DFT results

When VMoB2 in Amm2 is calculated with PBEsol+DMFT, the linear specific heat coefficient γ is 5.288 mJ/(mol K²).
We ran PBEsol+DMFT on Ta2TiNb3 in R-3m (on the lattice of Ta2Nb3V) and found that its linear specific heat coefficient γ is 18.150 mJ/(mol K²).
We ran r²SCAN+rVV10 on a-Ge₀.₂₆Si₀.₀₅Se₀.₆₉ (remark: a learned potential made the glass) and found that its vibrational entropy at 300 K is 4.69 k_B per atom and its vibrational zero-point energy is 30.3 meV/atom.
We ran r2SCAN meta-GGA on monoclinic Sc₄BBr₂Cl₃ in C2/m and found that its E_above_hull is 5 meV/atom, its cohesive energy Ec is 4.65 eV per atom, its N(EF) is 0.40 per eV per atom, its bare linear specific-heat coefficient γb is 9.4 mJ/(mol K²) and its calculated density is 3.48 g/cc.
We ran GGA-PBEsol on orthorhombic ScPdSi in Pnma and found that its wavenumber of the lowest-lying optical phonon at the Brillouin zone centre (negative if imaginary) is 79.28 cm-1, its average linear CTE at room temperature is 11.43 ×10⁻⁶ K⁻¹, its mean Gruneisen parameter ⟨γ⟩ (300 K) is 1.952, its Cp at room temperature is 70.92 J/(mol K) and its S_298.15 is 87.15 J/(mol K).
We ran r2SCAN meta-GGA on orthorhombic Mg₅Pd₆Si in Cmmm and found that its E_above_hull is 10 meV/atom, its cohesive energy Ec is 3.85 eV per atom, its N(EF) is 0.37 per eV per atom, its bare linear specific-heat coefficient γb is 10.6 mJ/(mol K²) and its calculated density is 7.13 g/cc.
When tetragonal CaCrO₄ (calcium chromate) in I4₁/amd is calculated with GGA-PBEsol, the average linear CTE at room temperature is 8.140 ×10⁻⁶ K⁻¹, the linear thermal expansivity normal to the c-axis at room temperature is 4.907 ×10⁻⁶ K⁻¹, the linear expansion coefficient α∥c at room temperature is 14.61 ×10⁻⁶ K⁻¹, the mean Gruneisen parameter ⟨γ⟩ (300 K) is 0.826, the Cp at room temperature is 110.88 J/(mol K) and the S_298.15 is 121.62 J/(mol K). Experiment gives it a linear thermal expansion coefficient of 20.6 10⁻⁶/K (powder, along c, 298 to 848 K, variable-temperature X-ray diffraction) and a standard entropy of 134 J/(mol K) (single crystal, 298 K).
We ran DFT-LDA on rocksalt sodium bromide (NaBr) and found that its average linear CTE at room temperature is 34.10 ×10⁻⁶ K⁻¹, its mean Gruneisen parameter ⟨γ⟩ (300 K) is 1.643, its Cp at room temperature is 50.78 J/(mol K) and its S_298.15 is 82.62 J/(mol K). In the lab, it shows a linear thermal expansion coefficient of 42.3 10⁻⁶/K (293 K), a Grüneisen parameter of 1.56, a heat capacity of 12.5 cal/(mol K) (298 K) and a standard entropy of 20.1 cal/(mol K) (298 K, heat capacity integration).